First-principles data

We ran r2SCAN meta-GGA on ZrMo2Al4 [I4/mmm] and found that its compression modulus is 158 GPa.
We ran r²SCAN shifted to the HSE06 gap on orthorhombic In2SnS4 [Cmcm] and found that its calculated absorption threshold measured from the band-gap energy is 0.94 eV, its direct absorption edge (α = 10 μm⁻¹) is 1.91 eV, its absorption coefficient at 589 nm from direct transitions is 17 per μm and its ideal solar cell efficiency for a 0.5 μm thick absorber with direct absorption only is 9.1 %.
We ran r2SCAN meta-GGA on orthorhombic Mg5Au6 [Immm] and found that its C_abs/V of a small sphere in water (400–700 nm) is 9.4 μm²/μm³ and its C_abs/V of a small sphere in water (700–1350 nm) is 2.4 μm²/μm³.
We ran HSE06 hybrid DFT on F on O's site in amorphous WO3 (mean over sites, Fermi level at the valence band's top, against F2 molecules and O2 molecules) (remark: this method failed its lab check; a learned potential made the glass; the carrier often lies away from the defect) and found that its defect formation enthalpy in charge state -1 is 3.09 eV.
When orthorhombic Al5Sb3Te3 [Pmm2] is calculated with r²SCAN+rVV10, the vibrational Helmholtz energy A_vib at 50 K is 34 meV/atom, the vibrational Helmholtz energy A_vib at 100 K is 29 meV/atom, the vibrational Helmholtz energy A_vib at 298 K is -24 meV/atom, the vibrational Helmholtz energy A_vib at 600 K is -162 meV/atom and the vibrational Helmholtz energy A_vib at 1000 K is -404 meV/atom.
We ran HSE06 hybrid DFT on AuSnIn2 [Pm] (on the lattice of AuAgIn2) and found that its near-Fermi-level density of states (DOS, window half-width ≈ 0.2 eV) is 0.325 states/eV per atom and its average electron speed at the Fermi level is 11.35 10⁵ m/s.
We ran r2SCAN meta-GGA on tetragonal Pa2NiC2 [I4/mmm] and found that its average Bader volume per Pa atom is 18.6 Å^3, its average Bader volume per Ni atom is 15.2 Å^3 and its average Bader volume per C atom is 12.2 Å^3.
We ran r2SCAN meta-GGA on tetragonal sodium niobium oxide [I4/m] and found that its calculated minimum direct band gap is 4.08 eV. Experimentally, NaNbO3 (Pbcm) has a smallest direct gap of 4.45 eV (295 K, spectroscopic ellipsometry).
We ran HSE06 hybrid DFT on the random-alloy phase of Ca0.65Sr0.35MoO4 [I41/a] and found that its calculated E_g (with SOC) is 5.00 eV and its calculated bandgap bowing coefficient b is 0.06 eV.
When orthorhombic Pd4Ag5 [Immm] is calculated with DFT (PBEsol), the elastic Debye temperature θ_D is 281.7 K.
We ran r2SCAN meta-GGA on tetragonal Ni2IrSi [P4/mmm] and found that its Re ε_r at 633 nm wavelength is -1.6 and its imaginary permittivity ε″ at 633 nm is 35.
We ran r²SCAN+rVV10 with HSE06 band edges on a nickel substitutional on magnesium in orthorhombic ordered Mg0.5Cd0.5Te [Pmn21] (in the growth limit that most favours this defect) and found that its formation energy in the +2 charge state with the Fermi level at the valence band maximum is 1.41 eV, its formation energy in the +1 charge state with the Fermi level at the valence band maximum is 0.78 eV, its formation energy in the 0 charge state with the Fermi level at the valence band maximum is 0.93 eV, its formation energy in the -1 charge state with the Fermi level at the valence band maximum is 2.45 eV and its formation energy in the -2 charge state with the Fermi level at the valence band maximum is 5.20 eV.
When the (100) surface of UO3 [Pm-3m] (on: cation) is calculated with r²SCAN+U, the adsorption energy E_ads of CO on a surface metal or metalloid cation is -0.50 eV, the adsorption energy E_ads of H2O on a surface metal or metalloid cation is -1.04 eV and the cation-site adsorption energy of CO relative to that of H2O is 0.54 eV.
We ran PBE0 on a nitrogen substitutional on oxygen adjacent to a zirconium substitutional on lanthanum in A-type lanthana and found that its (3+/0) CTL above the VBM is 2.45 eV and its (0/2-) CTL above the VBM is 5.32 eV.
We ran r²SCAN+U on trigonal MgCoSnF6 [P312] and found that its elastic stiffness C11 is 122 GPa, its elastic stiffness C12 is 68.5 GPa, its elastic stiffness C13 is 61.8 GPa, its elastic stiffness C33 is 80.7 GPa, its elastic stiffness C44 is 33.2 GPa and its elastic stiffness C15 is 10.4 GPa.
When orthorhombic EuInBr3 [Cmcm] is calculated with r²SCAN+rVV10, the site-resolved magnetic moment (Eu) is 6.88 Bohr magnetons.
When the (0 1 0) surface plane of orthorhombic Ca3MgIn [Cmcm] (terminated by 2 Ca over MgIn) is calculated with r2SCAN meta-GGA, the E_vac − E_F is 2.74 eV.
When PdPtAgIn [Pmmm] is calculated with r2SCAN meta-GGA, the formation energy is -0.40 eV atom⁻¹.
We ran r²SCAN+rVV10 on orthorhombic Cs2AuTaS4 [Fddd] and found that its ΔE_hull is 19 meV/atom, its cohesion energy is 4.45 eV atom⁻¹, its ρ_calc is 5.12 g/cm³ and its heat of formation with spin-orbit effects included is -1.196 eV atom⁻¹.
When hexagonal ErPtIn [P-62m] is calculated with r2SCAN meta-GGA, the plasma frequency is 3.93 eV, the root-mean-square Fermi velocity is 4.00 ×10⁵ m/s, the ρ·λ is 15.6 ×10⁻¹⁶ Ω m², the ħω_p,min is 3.16 eV, the largest intraband plasma frequency is 5.14 eV and the best-axis ρλ is 9.30 ×10⁻¹⁶ Ω m².
When orthorhombic LaYCu4 [Immm] is calculated with r2SCAN meta-GGA, the calculated band gap is 0.00 eV.
When Ho3Pd2Ga9 [Immm] is calculated with r2SCAN meta-GGA, the average Bader charge of Ho is 1.53 e, the average Bader charge of Pd is -0.83 e and the average Bader charge of Ga is -0.32 e.
When tetragonal ordered BaZr0.75Ti0.25O3 [P4/mmm] is calculated with r2SCAN meta-GGA, the V/N is 14.4 A^3/atom.
We ran r²SCAN+rVV10 on KIrHCl6 [P1] and found that its ΔE_hull is 44 meV/atom, its cohesion energy is 3.10 eV atom⁻¹, its ρ_calc is 3.39 g/cm³, its heat of formation with spin-orbit effects included is -1.032 eV atom⁻¹ and its SOC-corrected cohesive energy is 3.01 eV atom⁻¹.